Calculated properties

Calculations on TaMo₂Te₄Se₂ (space group R3m) with r²SCAN+rVV10 (remark: metallic, and in good metals electrons carry most of the heat) yield a bulk modulus divided by modulus of rigidity of 1.47, a v_l of 3.19 km s⁻¹, a shear wave velocity of 1.90 km s⁻¹, an average elastic wave velocity v_m of 2.11 km s⁻¹, a characteristic Debye temperature Θ of 216 K and a theoretical minimum κ_L of 0.46 W/m-K. With r2SCAN meta-GGA, we obtain for Sc₅In₂Sb (space group I4/mcm) (remark: metallic, and in good metals electrons carry most of the heat) a bulk modulus divided by modulus of rigidity of 1.91, a v_l of 4.81 km s⁻¹, a shear wave velocity of 2.67 km s⁻¹, an average elastic wave velocity v_m of 2.98 km s⁻¹, a characteristic Debye temperature Θ of 310 K and a theoretical minimum κ_L of 0.69 W/m-K. Calculations on La₃SbS₂ (space group Immm) with r²SCAN+rVV10 (remark: metallic, and in good metals electrons carry most of the heat) yield a bulk modulus divided by modulus of rigidity of 1.87, a v_l of 4.63 km s⁻¹, a shear wave velocity of 2.59 km s⁻¹, an average elastic wave velocity v_m of 2.88 km s⁻¹, a characteristic Debye temperature Θ of 281 K and a theoretical minimum κ_L of 0.59 W/m-K. Calculations on Cu₂FeGeTe₄ (space group I-42m) with r²SCAN+rVV10 yield a bulk modulus divided by modulus of rigidity of 2.39, a v_l of 3.85 km s⁻¹, a shear wave velocity of 2.00 km s⁻¹, an average elastic wave velocity v_m of 2.23 km s⁻¹, a characteristic Debye temperature Θ of 223 K and a theoretical minimum κ_L of 0.49 W/m-K. With r2SCAN meta-GGA, we obtain for ZrTa₃Ni₂ (space group Fmm2) (remark: metallic, and in good metals electrons carry most of the heat) a bulk modulus divided by modulus of rigidity of 3.50, a v_l of 4.62 km s⁻¹, a shear wave velocity of 2.10 km s⁻¹, an average elastic wave velocity v_m of 2.37 km s⁻¹, a characteristic Debye temperature Θ of 280 K and a theoretical minimum κ_L of 0.77 W/m-K. Calculations on Sr₄Au₅Ge₃ (space group Cm) with r2SCAN meta-GGA (remark: metallic, and in good metals electrons carry most of the heat) yield a bulk modulus divided by modulus of rigidity of 1.68, a v_l of 2.94 km s⁻¹, a shear wave velocity of 1.70 km s⁻¹, an average elastic wave velocity v_m of 1.88 km s⁻¹, a characteristic Debye temperature Θ of 195 K and a theoretical minimum κ_L of 0.43 W/m-K. With r2SCAN meta-GGA, we obtain for CaRu2Ga2B (space group P4/mmm) (remark: metallic, and in good metals electrons carry most of the heat) a bulk modulus divided by modulus of rigidity of 1.60, a v_l of 6.01 km s⁻¹, a shear wave velocity of 3.51 km s⁻¹, an average elastic wave velocity v_m of 3.89 km s⁻¹, a characteristic Debye temperature Θ of 461 K and a theoretical minimum κ_L of 1.1 W/m-K. Calculations on MgCu₄Ge (space group F-43m) with r2SCAN meta-GGA (remark: metallic, and in good metals electrons carry most of the heat) yield a bulk modulus divided by modulus of rigidity of 2.15, a v_l of 5.14 km s⁻¹, a shear wave velocity of 2.75 km s⁻¹, an average elastic wave velocity v_m of 3.07 km s⁻¹, a characteristic Debye temperature Θ of 384 K and a theoretical minimum κ_L of 1.0 W/m-K. Calculations on TaVO5 (space group P4/n) with r2SCAN meta-GGA yield a bulk modulus divided by modulus of rigidity of 0.93, a v_l of 4.74 km s⁻¹, a shear wave velocity of 3.15 km s⁻¹, an average elastic wave velocity v_m of 3.44 km s⁻¹, a characteristic Debye temperature Θ of 436 K and a theoretical minimum κ_L of 1.1 W/m-K. With r2SCAN meta-GGA, we obtain for HfCu₂Zn₅ (space group Immm) (remark: metallic, and in good metals electrons carry most of the heat) a bulk modulus divided by modulus of rigidity of 2.06, a v_l of 4.61 km s⁻¹, a shear wave velocity of 2.50 km s⁻¹, an average elastic wave velocity v_m of 2.79 km s⁻¹, a characteristic Debye temperature Θ of 342 K and a theoretical minimum κ_L of 0.91 W/m-K. With r2SCAN meta-GGA, we obtain for SrPdGeSi₂ (space group I4mm) (remark: metallic, and in good metals electrons carry most of the heat) a bulk modulus divided by modulus of rigidity of 2.08, a v_l of 5.07 km s⁻¹, a shear wave velocity of 2.74 km s⁻¹, an average elastic wave velocity v_m of 3.06 km s⁻¹, a characteristic Debye temperature Θ of 340 K and a theoretical minimum κ_L of 0.82 W/m-K. With r²SCAN+rVV10, we obtain for CrTeSe (space group P21/m) (remark: metallic, and in good metals electrons carry most of the heat) a bulk modulus divided by modulus of rigidity of 2.54, a v_l of 3.20 km s⁻¹, a shear wave velocity of 1.63 km s⁻¹, an average elastic wave velocity v_m of 1.82 km s⁻¹, a characteristic Debye temperature Θ of 190 K and a theoretical minimum κ_L of 0.44 W/m-K. With r2SCAN meta-GGA, we obtain for La₄Ni₂Pd₅ (space group P2/m) (remark: metallic, and in good metals electrons carry most of the heat) a bulk modulus divided by modulus of rigidity of 3.58, a v_l of 3.75 km s⁻¹, a shear wave velocity of 1.69 km s⁻¹, an average elastic wave velocity v_m of 1.91 km s⁻¹, a characteristic Debye temperature Θ of 204 K and a theoretical minimum κ_L of 0.51 W/m-K. Calculations on Pb₃Fe₂(PO₄)₄ (space group P2₁/c) with r²SCAN+U yield a bulk modulus divided by modulus of rigidity of 2.05, a v_l of 5.02 km s⁻¹, a shear wave velocity of 2.73 km s⁻¹, an average elastic wave velocity v_m of 3.05 km s⁻¹, a characteristic Debye temperature Θ of 379 K and a theoretical minimum κ_L of 1.0 W/m-K. Experimentally, SrFe2As2 (I4/mmm) has a Debye temperature of 245 K (in the distorted spin-density-wave phase, from the low-temperature heat capacity, on a single crystal). Calculations on Sr-122 (SrFe₂As₂) (space group I4/mmm) with r2SCAN meta-GGA yield a bulk modulus divided by modulus of rigidity of 1.88, a v_l of 4.25 km s⁻¹, a shear wave velocity of 2.37 km s⁻¹, an average elastic wave velocity v_m of 2.64 km s⁻¹, a characteristic Debye temperature Θ of 290 K and a theoretical minimum κ_L of 0.68 W/m-K. With r²SCAN+U, we obtain for Ag7CoF12 (space group P-1) a bulk modulus divided by modulus of rigidity of 4.38, a v_l of 3.37 km s⁻¹, a shear wave velocity of 1.41 km s⁻¹, an average elastic wave velocity v_m of 1.60 km s⁻¹, a characteristic Debye temperature Θ of 198 K and a theoretical minimum κ_L of 0.60 W/m-K.